Crystal, Space group, System, Method, Remark, Result, experiment
IrRh2Co2Pt3, "Fmmm, No. 69", -, DFT-r2SCAN, -, magnetic moment 0.81 μB/atom, -
Sr2YAlTe5, "Cmc21, No. 36", "Li on the Sr site, site 4a at 0 0.12 0.36", DD-RSH-CAM, further charges may be stable, transition level above valence band (+1/-1) 0.35 eV; transition level below conduction band (+1/-1) 1.66 eV, -
Al4Pb, "I4/m, No. 87", -, DFT-HSE06, without LO-TO splitting, highest zone-center phonon 269 cm-1, -
R-Nb2O5, -, Nb 3d5/2 level, DFT-HSE06, -, binding energy from the valence band top 203.25 eV, -
Ag5GeTe6, "C2/m, No. 12", -, r2SCAN+rVV10, -, mean Bader basin volume (Ag) 19.6 Å³; mean Bader basin volume (Ge) 18.2 Å³; mean Bader basin volume (Te) 29.6 Å³, -
PtSbS, "P213, No. 198", -, rev-vdW-DF2, -, formation energy -0.42 eV/atom, -
GeBi2Te4, "I-4m2, No. 119", -, DFT-HSE06, -, calculated band gap 0.21 eV, GeBi2Te4 (R-3m): band gap = 0.2 eV
YSc2GaN4, P1, P1 order with 50% unlike pairs, DFT-PBEsol, doubtful: it relaxed to a cell whose proportions differ from the given one's by over 8%, formation energy -1.47 eV/atom, -
Sr2MoO4, Immm, -, r2SCAN+U, -, calculated band gap 0.00 eV, "Sr2MoO4 (I4/mmm): band gap = 0 eV (a metal, no gap)"
C12H15N3S2, "Cc, No. 9", -, r2SCAN+rVV10, -, mean Bader charge (C) 0.25 e; mean Bader charge (H) 0.02 e; mean Bader charge (N) -1.30 e; mean Bader charge (S) 0.33 e, -
Rb3Cd2CrCl9, "C2/m, No. 12", -, r2SCAN+U+rVV10, -, electron density of states mass 0.82 m_e; effective density of conduction states at 300 K 1.8e+19 per cm³; distance to the next conduction band of its spin 1.91 eV; distance to the conduction bottom of the other spin 0.49 eV; hole mass 1.4 m_e; hole density of states mass 1.0 m_e, -
V2MnAl, "Immm, No. 71", -, DFT-r2SCAN, -, volume 13.7 Å³/atom, -
realgar (As4S4), -, -, r2SCAN+rVV10, -, shear modulus 7 GPa; Young's modulus 18 GPa, -
Sc2Ru5InSi2, "P4/mbm, No. 127", -, DFT-r2SCAN, -, reflectance (450 nm) 49 %; reflectance (550 nm) 47 %; reflectance (633 nm) 43 %; reflectance (650 nm) 43 %, -
RhCu2In, "Cmmm, No. 65", -, DFT-HSE06, -, volume 14.4 Å³/atom, -
FePaAsO5, "C2/c, No. 15", -, DFT-HSE06, -, calculated least direct gap 3.18 eV; calculated band gap with spin-orbit coupling 3.06 eV, -
Sn(PF6)F, "P1, No. 1", "Cl on the F site, site 1a at 0.54 0.92 0.87, in the growth that favours it most", r2SCAN+rVV10 with HSE06 band edges, -, formation energy with Fermi level at valence band top (charge +2) -2.41 eV; formation energy with Fermi level at valence band top (charge +1) -1.39 eV; formation energy with Fermi level at valence band top (charge 0) 0.52 eV, -
AlW3N6(11-24) surface, "P63/mcm, No. 193", -, DFT-r2SCAN, -, work function 5.77 eV, -
SiSe2, "P21/c, No. 14", "Rh on the Si site (site 2 of 2), 1 in 8", vdW-DF-cx, doubtful: it includes the strain energy of another functional's geometry, substitution energy 1.76 eV, -
antifluorite Na2Se, -, "Li on the Na site, in the growth that favours it most", r2SCAN+rVV10 with HSE06 band edges, -, formation energy with Fermi level in mid gap 0.31 eV, -
Nb4InC2As, "P-6m2, No. 187", -, DFT-r2SCAN, -, states at the Fermi level per eV per atom of its element (Nb 4d) 0.68; states at the Fermi level per eV per atom of its element (In 5s) 0.029; states at the Fermi level per eV per atom of its element (In 5p) 0.20; states at the Fermi level per eV per atom of its element (C 2p) 0.085; states at the Fermi level per eV per atom of its element (As 4s) 0.030; states at the Fermi level per eV per atom of its element (As 4p) 0.12, -
KTlAgBr5, "C2/c, No. 15", -, r2SCAN+rVV10, -, field gradient Vzz (K) 1.23 ×10²¹ V/m²; field gradient's asymmetry (K) 0.45; quadrupole coupling size (K) 1.80 MHz; highest NQR line (K) 0.927 MHz; field gradient Vzz (Tl) 5.53 ×10²¹ V/m²; field gradient's asymmetry (Tl) 0.74, -
HfNbSnC, "P-3m1, No. 164", -, DFT-r2SCAN, "metallic, and in good metals electrons carry most of the heat", electronic thermal conductivity by Wiedemann Franz at 300 K 37 W/(m K); bulk over shear modulus 1.67; longitudinal sound speed 5.34 km/s; transverse sound speed 3.08 km/s; mean sound speed 3.42 km/s; Debye temperature 399 K; minimum lattice thermal conductivity 0.98 W/(m K), -
TlAs, "P4/nmm, No. 129", -, r2SCAN+rVV10, -, exfoliation energy 50.2 meV/Å²; exfoliation energy without the dispersion term 32.07 meV/Å², -
Ruddlesden-Popper SrLa2Al2O7, "I4/mmm, No. 139", at 600 K, DFT-r2SCAN, -, median free path (heat carriers) 4.0 nm; median speed (heat carriers) 3.5 km/s; median lifetime (heat carriers) 1.6 ps, -
LiAuBr4, "P21/c, No. 14", -, r2SCAN+rVV10 shifted to the HSE06 gap, -, refractive index at long wavelengths 2.38; electronic permittivity 5.68; refractive index at 589 nm 2.98; birefringence at long wavelengths 0.387; birefringence at 589 nm 0.670; onset of direct absorption at 1 per μm 2.00 eV, -
ZrRuRhGa, "F-43m, No. 216", -, DFT-PBEsol, -, lowest optical phonon at the zone centre (negative if imaginary) 182.1 cm⁻¹, -
LaAu11Zn, "C2/m, No. 12", -, DFT-r2SCAN, -, field gradient Vzz (La) -0.55 ×10²¹ V/m²; field gradient's asymmetry (La) 0.55; quadrupole coupling size (La) 2.75 MHz; highest NQR line (La) 0.571 MHz; field gradient Vzz (Zn) -4.97 ×10²¹ V/m²; field gradient's asymmetry (Zn) 0.55, -
CuAl5, -, "(110) film, about 9 Å thick ({111} on the underlying cubic axes), with Mg for the outermost Al", DFT (LDA), -, work function 4.10 eV, -
Cu2NiSnSe4, "C2, No. 5", -, DFT-r2SCAN, -, bulk over shear modulus 2.66; longitudinal sound speed 4.06 km/s; transverse sound speed 2.03 km/s; mean sound speed 2.28 km/s; Debye temperature 241 K; minimum lattice thermal conductivity 0.57 W/(m K), -
ZnCo4Se8, "F-43m, No. 216", -, DFT-r2SCAN, -, elastic constant (C11) 99.6 GPa; elastic constant (C12) 55.9 GPa; elastic constant (C44) 16.5 GPa, -
Mg2SnGeP4, "I-4, No. 82", -, DFT-r2SCAN, -, "electrons per atom (filled shells, P 3p) 4.2; band centre from the valence band top (filled shells, P 3p) -2.13 eV", -